DFT results

| Compound | Symmetry | observed | Theory | Result |
|---|---|---|---|---|
| MoRh6Ga | P4/mmm, no. 123 | - | GGA-PBEsol | elastic tensor component C33 425.0 GPa; elastic tensor component C44 194.1 GPa; Poisson's ratio (Voigt–Reuss–Hill average) 0.280; aggregate compressional wave velocity VP 6.238 km s⁻¹; transverse sound velocity vt of the polycrystalline aggregate 3.451 km s⁻¹; θD from the mean sound velocity 478.5 K |
| CoBr2 | P-3m1 | - | r2SCAN0 | elastic tensor component C33 10.9 GPa; elastic tensor component C44 3.0 GPa; elastic tensor component C66 23.3 GPa |
| rock-salt TaC | - | C44 153 GPa (B1, single crystal, ultrasonics) | RPBE | elastic tensor component C33 696 GPa; elastic tensor component C44 174 GPa; elastic tensor component C66 174 GPa |
| MgLa4Ag2Zn | R-3m, no. 166 | - | HSE06 hybrid DFT | elastic tensor component C33 79.39 GPa; elastic tensor component C44 13.33 GPa; Poisson's ratio (Voigt–Reuss–Hill average) 0.337; aggregate compressional wave velocity VP 3.269 km s⁻¹; transverse sound velocity vt of the polycrystalline aggregate 1.622 km s⁻¹; θD from the mean sound velocity 176.7 K |
| Rb2CuCl4 | Cmce, no. 64 | - | GGA-PBE | elastic tensor component C33 19.7 GPa; elastic tensor component C44 10.1 GPa; elastic tensor component C66 5.1 GPa |
| AlSb | F-43m | C44 41.55 GPa (sphalerite, 300 K, ultrasonic wave propagation) | revPBE+D3 | elastic tensor component C33 83.2 GPa; elastic tensor component C44 38.7 GPa; elastic tensor component C66 38.7 GPa |
| ScVB4 | P6/mmm, no. 191 | - | DFT-LDA | elastic tensor component C33 462.4 GPa; elastic tensor component C44 259.1 GPa; Poisson's ratio (Voigt–Reuss–Hill average) 0.125; aggregate compressional wave velocity VP 11.45 km s⁻¹; transverse sound velocity vt of the polycrystalline aggregate 7.493 km s⁻¹; θD from the mean sound velocity 1202 K |
| rhodochrosite (MnCO3) | R-3c, no. 167 | C33 133 GPa (Brillouin scattering), C44 44.5 GPa (Brillouin scattering), C66 66 GPa (Brillouin scattering) | rev-vdW-DF2 | elastic tensor component C33 120 GPa; elastic tensor component C44 40.6 GPa; elastic tensor component C66 59.5 GPa |
| C40 CrSi2 | - | C33 385.2 GPa (single crystal), C44 149.1 GPa (single crystal), Poisson's ratio 0.18, Debye temperature 793 K (single crystal, from elastic constants, from the single-crystal elastic constants of Nakamura) | r2SCAN meta-GGA | elastic tensor component C33 457.9 GPa; elastic tensor component C44 170.2 GPa; Poisson's ratio (Voigt–Reuss–Hill average) 0.183; aggregate compressional wave velocity VP 9.381 km s⁻¹; transverse sound velocity vt of the polycrystalline aggregate 5.845 km s⁻¹; θD from the mean sound velocity 847.4 K |
| Ba2Au3 | R-3m | - | HSE06 hybrid DFT | elastic tensor component C33 35.26 GPa; elastic tensor component C44 17.92 GPa; Poisson's ratio (Voigt–Reuss–Hill average) 0.317; aggregate compressional wave velocity VP 2.437 km s⁻¹; transverse sound velocity vt of the polycrystalline aggregate 1.262 km s⁻¹; θD from the mean sound velocity 131.5 K |
| ZrW3Se7Te | P3m1 | - | rVV10 | elastic tensor component C33 55.77 GPa; elastic tensor component C44 10.62 GPa; Poisson's ratio (Voigt–Reuss–Hill average) 0.275 |
| NdScO3 | Pnma | - | HSE06+D3 | elastic tensor component C33 308 GPa; elastic tensor component C44 95.1 GPa; elastic tensor component C66 114 GPa |